Simulation summary

Q: What does r²SCAN give for LiYF4 (I41/a)?
A: The modulus of rigidity is 33.7 GPa, the Young's modulus is 89.6 GPa, the lateral contraction ratio ν is 0.33, the density is 4.00 g/cm3, the bulk modulus (K) is 86.2 GPa and the universal anisotropy is 1.0.
In the lab, it shows a shear modulus of 35 GPa (Voigt average of ultrasonic elastic constants), a Young's modulus of 75 GPa, a Poisson's ratio of 0.33 (tetragonal), a density of 3.99 g/cm³ (scheelite, 300 K) and a bulk modulus of 80 GPa (equation-of-state fit to experimental data).

Q: What does rVV10 give for α-CdSO4 (Pmn21)?
A: The cell parameter a is 6.647 Å, the b lattice parameter is 4.734 Å and the unit cell dimension c is 4.778 Å.
Experimentally, it has a = 6.558, b = 4.698, c = 4.719 Å (diffraction, on the paper's own axes).

Q: What does r2SCAN+U give for BaMoSbO6 (P312)?
A: The ΔE_f is -2.25 eV per atom.

Task: estimate the r2SCAN+U result for Na2ZnNiF6 (P21/c).
Answer: hole effective mass along [010] 1.0 m_e and hole effective mass along [100] 1.2 m_e

Task: estimate the rev-vdW-DF2 result for (NS2)(AsF6) (C2/m).
Answer: density 2.78 g/cm3 and E_compound − E_competing phases 65 meV per atom
When it is measured, the density is 2.66 g/cm³ (monoclinic, single crystal, 293 K, X-ray density, X-ray diffraction).

Q: What does PET-MAD-S 1.6 (machine-learned potential) give for Zn2PtAg (P4/mmm)?
A: The lowest optical phonon frequency at Γ (imaginary shown as negative) is 71.67 cm⁻¹.

Q: What does HSE06+BSE give for C4H4S2 (P21)?
A: The E_b (lowest direct exciton) is 2.292 eV and the E_X (lowest bright state) is 1.940 eV.

Task: estimate the PBEsol result for Cs2SnCl3Br (I4mm) (remark: doubtful: two programs disagree under PBEsol).
Answer: orientationally averaged electronic relative permittivity ε_r,∞ 4.083 and long-wavelength index of refraction (isotropic average) 2.021

Task: estimate the HSE06 result for BaHg2F8 (I422).
Answer: maximum magnitude of the atomic-sphere moment μ(Hg) 0.35 Bohr magnetons and maximum magnitude of the atomic-sphere moment μ(F) 0.17 Bohr magnetons

Q: What does r2SCAN+rVV10 give for PbTi3O7(001) with a V(110) overlayer (remark: this method failed a lab check: work of separation)?
A: The separation work is 2.97 J/m^2.

Task: estimate the r2SCAN+rVV10 result for BaMgAs2 (Fmm2) (remark: has imaginary modes).
Answer: softest phonon mode frequency (negative if unstable) -118 cm⁻¹

Q: What does r²SCAN give for YRhGa (Pnma)?
A: The Y 4d partial density of states at the Fermi level per eV per Y atom is 0.73, the Rh 4d partial density of states at the Fermi level per eV per Rh atom is 0.41, the Ga 4s partial density of states at the Fermi level per eV per Ga atom is 0.023 and the Ga 4p partial density of states at the Fermi level per eV per Ga atom is 0.70.

Q: What does r²SCAN give for Zn4SSeTe2 (P-42m)?
A: The lowest optical phonon frequency at Γ (imaginary shown as negative) is 64.02 cm⁻¹, the orientation-averaged phonon thermal conductivity at room temperature is 11.18 W/mK, the lattice thermal conductivity κ_⊥ (normal to c) at room temperature is 11.30 W/mK, the κ_L,c(300 K) is 10.94 W/mK and the direction-averaged lattice contribution to the thermal conductivity at room temperature with every element isotopically pure is 11.60 W/mK.

Task: estimate the r²SCAN result for NaMnS2 (Pmn21).
Answer: mean Bader effective charge Q_B of Na 0.86 e, mean Bader effective charge Q_B of Mn 1.34 e and mean Bader effective charge Q_B of S -1.10 e

Q: What does r2SCAN+rVV10 give for CsCdInBr4 (P21/m)?
A: The mean Bader effective charge Q_B of Cs is 0.86 e, the mean Bader effective charge Q_B of Cd is 1.00 e, the mean Bader effective charge Q_B of In is 0.71 e and the mean Bader effective charge Q_B of Br is -0.64 e.

Q: What does HSE06 give for tetragonal BaTiO3?
A: The cell volume per atom is 12.9 Å³/atom.
Experiment gives it a volume of 12.81 Å³/atom (298 K, diffraction).

Q: What does HSEsol give for Ti2Mo5Co (Pmmm) (+1% uniaxial strain along [100])?
A: The magnetization M is 0.16 μB/atom.

Task: estimate the r²SCAN result for ordered BeGeAs1.5P0.5 (C2).
Answer: bulk modulus B 80 GPa

Q: What does r2SCAN with HSE06's shift give for a-As38Ge25Se37 (remark: a learned potential made the glass; this method failed a lab check: Tauc gap, between like materials)?
A: The calculated E_g (Tauc) is 1.29 eV.

Task: estimate the HSE06 result for Sr2CuUO6 (C2/m).
Answer: maximum magnitude of the atomic-sphere moment μ(Cu) 0.74 Bohr magnetons

Q: What does HSE06 give for Cl_i in Tb2SiCl2 (P-3m1) (remark: 4f levels left out)?
A: The charge-state transition level (−/0) referenced to the VBM is 0.03 eV and the charge-state transition level (−/0) under the CBM is 0.16 eV.

Q: What does r2SCAN+rVV10 give for Ca2V2O7(100) with a Mo3Ga(100) overlayer?
A: The shortest interfacial contact distance is 2.05 Å and the interface dipole potential step ΔV is -0.320 eV.

Task: estimate the r2SCAN+U+rVV10 shifted to the HSE06 gap result for ZnCo2Cl6 (C2/c).
Answer: 589 nm refractive index for polarization 45° off the c-axis 1.77, refractive index along the b axis at 589 nm 1.80 and 589 nm refractive index along an indicatrix axis inclined at 18° to a 1.81

Task: estimate the r²SCAN result for LaAg5In2 (Cm).
Answer: magnetization M 0.00 μB/atom